Calculated properties

| Compound | Symmetry | Method | Result | experiment |
|---|---|---|---|---|
| RbInGa2I8 | P-3, trigonal | r²SCAN+rVV10 | calculated minimum direct energy gap 2.25 eV; calculated band gap in the presence of spin-orbit coupling 2.08 eV | - |
| AlSe | C2/m, monoclinic | HSE06 | calculated minimum direct energy gap 2.43 eV; calculated band gap in the presence of spin-orbit coupling 2.30 eV | - |
| MgBe8C3N2 | P-3m1, trigonal | HSE06 | calculated minimum direct energy gap 4.69 eV | - |
| C9H25IN3NaO | C2/m, monoclinic | r²SCAN+rVV10 | calculated minimum direct energy gap 4.70 eV; calculated band gap in the presence of spin-orbit coupling 4.55 eV | - |
| K2NaUTe4 | P2/m, monoclinic | HSE06 | calculated minimum direct energy gap 1.06 eV | - |
| Na2MoBr6 | R-3, rhombohedral | r²SCAN+U+rVV10 | calculated minimum direct energy gap 0.87 eV | - |
| BaCa3TiAs4 | P-43n, cubic | HSE06 | calculated minimum direct energy gap 1.89 eV; calculated band gap in the presence of spin-orbit coupling 1.84 eV | - |
| CsRbMoSeS2 | C2/m, monoclinic | HSE06 | calculated minimum direct energy gap 1.32 eV | - |
| Li3Ca2TaO6 | C2/m, monoclinic | HSE06 | calculated minimum direct energy gap 6.24 eV; calculated band gap in the presence of spin-orbit coupling 6.02 eV; calculated smallest direct gap including spin–orbit coupling (SOC) 6.21 eV | - |
| Fe2(TeO3)3 | Pnma, orthorhombic | HSE06 | calculated minimum direct energy gap 3.32 eV; calculated band gap in the presence of spin-orbit coupling 3.15 eV | - |
| NaLiAl2Te4 | I-42m | r²SCAN+rVV10 | calculated minimum direct energy gap 1.85 eV; calculated band gap in the presence of spin-orbit coupling 1.66 eV | - |
| Cu2Ti3Nb2O12 | P-1 | HSE06 | calculated minimum direct energy gap 2.05 eV; calculated band gap in the presence of spin-orbit coupling 1.99 eV; crystallographic density Dx 4.62 g/cc; energy above the convex hull of competing phases 49 meV/atom | - |
| Na2Ti6O13 | C2/m | HSE06+D3 | calculated minimum direct energy gap 4.77 eV | band gap 3.5 eV (powder) |
| Si2SeS3 | Cm, monoclinic | GW (G0W0 from r²SCAN) | calculated minimum direct energy gap 4.85 eV; quasiparticle residue at the top of the valence band 0.78; QP renormalization factor Z_CBM 0.81; calculated band gap in the presence of spin-orbit coupling 4.51 eV; calculated smallest direct gap including spin–orbit coupling (SOC) 4.85 eV | - |
| Eu2GdUO6 | Fm-3m, cubic | HSE06 | calculated minimum direct energy gap 3.00 eV | - |
| BaSnP2Se8 | P-3, trigonal | HSE06 | calculated minimum direct energy gap 0.84 eV; calculated band gap in the presence of spin-orbit coupling 0.64 eV; calculated smallest direct gap including spin–orbit coupling (SOC) 0.73 eV | - |
| C6H4CuN6O2 | P21/m, monoclinic | HSE06 | calculated minimum direct energy gap 3.96 eV | - |
| HgGa2Se2 | P63/mmc, hexagonal | HSE06+D3 | calculated minimum direct energy gap 1.11 eV; calculated band gap in the presence of spin-orbit coupling 0.23 eV; crystallographic density Dx 6.60 g/cc; energy above the convex hull of competing phases 91 meV/atom | - |
| Ba2CaPd3O6 | Fmmm, orthorhombic | r²SCAN | calculated minimum direct energy gap 1.78 eV | - |
| ThZnAsN | R-3m, rhombohedral | HSE06 | calculated minimum direct energy gap 1.45 eV; calculated band gap in the presence of spin-orbit coupling 1.23 eV | - |
| PdO2 | Pnnm, orthorhombic | HSE06 | calculated minimum direct energy gap 2.41 eV | - |
| SrCuH2F8 | P-1 | HSE06 | calculated minimum direct energy gap 2.49 eV | - |
| fergusonite GdNbO4 | - | HSE06 | calculated minimum direct energy gap 5.37 eV | optical gap 4.93 eV (from a fit that allows for excitons, at an unstated temperature, by diffuse reflectance, on a powder) |
| VF4 | Pmna, orthorhombic | HSE06 | calculated minimum direct energy gap 4.01 eV | - |